Computed values

Mn3Al2O6 (Cm) by PBE+U -> maximum site-projected spin moment 4.500 μ_B
B2 MgAg (Pm-3m) by GGA-PBEsol -> atomic volume 17.7 Å3/atom; vs observed: volume 18.00 Å³/atom (diffraction)
Tl3MnFeS4 (P1) by r2SCAN meta-GGA -> mass density 5.85 g/cm3, decomposition energy ΔEd (compound minus competing phases) 22 meV/atom, cohesive energy of the solid 3.51 eV atom⁻¹
CoCuAl2 (Fm-3m) by r2SCAN meta-GGA -> ΔEf -0.33 eV atom⁻¹
Cu3Au-type Pt3Sn by GGA-PBE -> ΔEf -0.38 eV atom⁻¹; vs observed: formation enthalpy -200 kJ/mol (at 298 K, by direct calorimetry)
ThSCl2 (Pnma) by r²SCAN+D4 -> ΔEf -2.34 eV atom⁻¹
Ba2NBr (R-3m), constrained to the Ba2NCl lattice by GGA-PBEsol -> calculated energy band gap 0.73 eV
spinel cadmium orthosilicate by r2SCAN meta-GGA -> magnetic moment per atom 0.00 Bohr magnetons per atom
LiScZrRu (F-43m) by GGA-PBE -> mass density 5.75 g/cm3, decomposition energy ΔEd (compound minus competing phases) 11 meV/atom, cohesive energy of the solid 5.00 eV atom⁻¹, electronic density of states at the Fermi level N(EF) 0.71 per eV per atom
Sn3Se2Br2 (C2/m) by r²SCAN+rVV10 -> calculated direct band gap 1.15 eV
ThHg3 (Pm-3m) by r2SCAN meta-GGA -> ΔEf -0.23 eV atom⁻¹
hexagonal La2O3 (P-3m1), -4.5% biaxial strain in the (11-20) plane by GGA-PBEsol -> static k value 24.3; vs observed: unstrained La2O3 (P-3m1): static permittivity 30 (approximate value)